Calculated properties

compound & symmetry & case & theory & remark & result & lab value \\
\hline
Sn2BiSbSe5 & R3m & - & LDA & - & lowest zone-centre optic mode frequency (negative when imaginary) 27.80 cm⁻¹ & - \\
thallium(I) sulfide & #146 & - & r2SCAN & - & calculated energy band gap 1.07 eV & band gap 1.12 eV (anti-CdI2-type superstructure, optical absorption) \\
Br$_{4}$CsNbO & #5 & - & r2SCAN+rVV10 & - & E above hull 14 meV atom⁻¹; cohesive energy per atom 4.06 eV per atom; mass per unit volume 4.52 g/cc & - \\
CaLa$_{2}$Te$_{4}$Y & #10 & - & r2SCAN+rVV10 & - & mean imaginary part of the interband dielectric function from 800 to 2500 nm 4.3 & - \\
CsHO$_{10}$P$_{3}$V & #15 & - & r2SCAN+U & - & maximum spin moment within an atomic sphere 1.56 μ_B; avg. spin splitting (VBM − 1 eV to VBM) 0.015 eV; splitting between spin-up and spin-down bands averaged over the bottom 1 eV of empty states 0.00 eV; relative energy of the lowest-lying non-altermagnetic spin structure (lowest altermagnet taken as zero) 0.0 meV per magnetic atom & - \\
MgMnSi2O6 & Pbca & - & r2SCAN+U & - & net magnetic moment μ 0.00 Bohr magnetons per atom & - \\
CdGeAs2 & P-4m2 & - & r2SCAN & - & average volume per atom 25.4 Å³/atom & - \\
Al$_{3}$RuSn$_{2}$Y$_{3}$ & #189 & - & r2SCAN & - & density of states at the Fermi energy 0.29 per eV per atom & - \\
LaCeGeCl$_{2}$ & P3m1, trigonal & - & r2SCAN+rVV10 & - & shortest Ce–Cl distance 2.91 angstrom; shortest La–Cl distance 2.95 angstrom; shortest Ce–Ge distance 3.05 angstrom & - \\
monosodium phosphoramidate & #173 & nitrogen antisite on the oxygen site, assuming phase equilibrium with the bulk decomposition products & r2SCAN with HSE06 band edges & - & defect formation energy ΔH$_{D}$,q (q = 0, E$_{F}$ = E$_{V}$) 2.96 eV; defect formation energy ΔH$_{D}$,q (q = -1, E$_{F}$ = E$_{V}$) 5.25 eV & - \\
FeIr$_{8}$ & #139 & +2% (001) biaxial strain & r2SCAN & doubtful: the average over energy may be far from the value at the Fermi level itself, and can even change the other way & DOS within ~0.2 eV of E$_{F}$ 0.904 states/eV per atom & - \\
indium fluoride & #167 & - & revPBE & - & average volume per atom 17.5 Å³/atom & volume 15.19 Å³/atom (diffraction) \\